DFT results

BaNi2F8 (C2) by r2SCAN+U -> EFG V<sub>zz</sub> (Ba) 6.84 ×10²¹ V/m², asymmetry parameter η of the Ba EFG tensor 0.15, abs(C<sub>Q</sub>) for Ba 39.1 MHz, Ba NQR frequency ν<sub>NQR</sub> (highest line) 19.6 MHz, EFG V<sub>zz</sub> (Ni) -6.33 ×10²¹ V/m², asymmetry parameter η of the Ni EFG tensor 0.28
MnCu (P4/mmm) by HSE06 -> density of states N(E) averaged over approximately E<sub>F</sub> ± 0.4 eV 0.265 states/eV per atom, highest zone-center phonon frequency of the computed cell 230.4 1/cm, largest atomic spin magnetic moment 4.402 μB
CdSbS<sub>2</sub>Cl (Pnma), point defect Cl<sub>S</sub>, on the 4c site with fractional coordinates (0.24, 0.25, 0.33) by r2SCAN with HSE06 band edges -> ZPL (h⁺ capture at q = -1) 1.82 eV, lattice relaxation energy for hole capture by the -1 charge state 1.06 eV, mean phonon energy of the q → q + 1 hole-capture transition with q = -1 14 meV, lower limit on the Huang–Rhys factor for hole capture by a center of charge -1 76.4, classical hole capture barrier from the configuration coordinate diagram (initial charge -1) 0.14 eV, emission maximum assuming radiative hole capture by a center of charge -1 0.77 eV
manganese distannide (I4/mcm), (110) in-plane biaxial strain of +1.2% by PBEsol -> density of states N(E) averaged over approximately E<sub>F</sub> ± 0.2 eV 0.551 states/eV per atom, degree of spin polarisation around E<sub>F</sub> -29.48 %, largest atomic spin magnetic moment 2.325 μB, E(ε) − E(0) 3.200 meV atom⁻¹, average in-plane stress (σ<sub>xx</sub> + σ<sub>yy</sub>)/2 (tensile > 0) 2.425 GPa [measured: unstrained MnSn2 (I4/mcm): ordered moment 2.33 μB (for Mn)]
HfFe5 (F-43m), +2% biaxial strain in the (001) plane by HSE06 -> density of states N(E) averaged over approximately E<sub>F</sub> ± 0.2 eV 0.191 states/eV per atom, degree of spin polarisation around E<sub>F</sub> 44.46 %, largest atomic spin magnetic moment 3.163 μB
Cu<sub>4</sub>Mo<sub>5</sub>O<sub>17</sub> (P-1) by r2SCAN+U -> volume per atom 12 Å³/atom [measured: volume 12.15 Å³/atom (diffraction)]
Cs2SnAs2S6 (P-3m1) by r2SCAN+rVV10 -> centre of gravity of the occupied As 4s states with respect to the top of the valence band -10.73 eV, As 4p orbital occupancy per atom 2.8, S 3p orbital occupancy per atom 4.7, centre of gravity of the occupied S 3p states with respect to the top of the valence band -2.36 eV
BaBe<sub>2</sub>(BO<sub>3</sub>)<sub>2</sub> (Fddd) by r²SCAN -> vibrational free energy at 50 K 109 meV atom⁻¹, vibrational free energy at 100 K 108 meV atom⁻¹, vibrational free energy at 200 K 101 meV atom⁻¹, vibrational free energy at 298 K 89 meV atom⁻¹, vibrational free energy at 600 K 24 meV atom⁻¹, vibrational free energy at 1000 K -111 meV atom⁻¹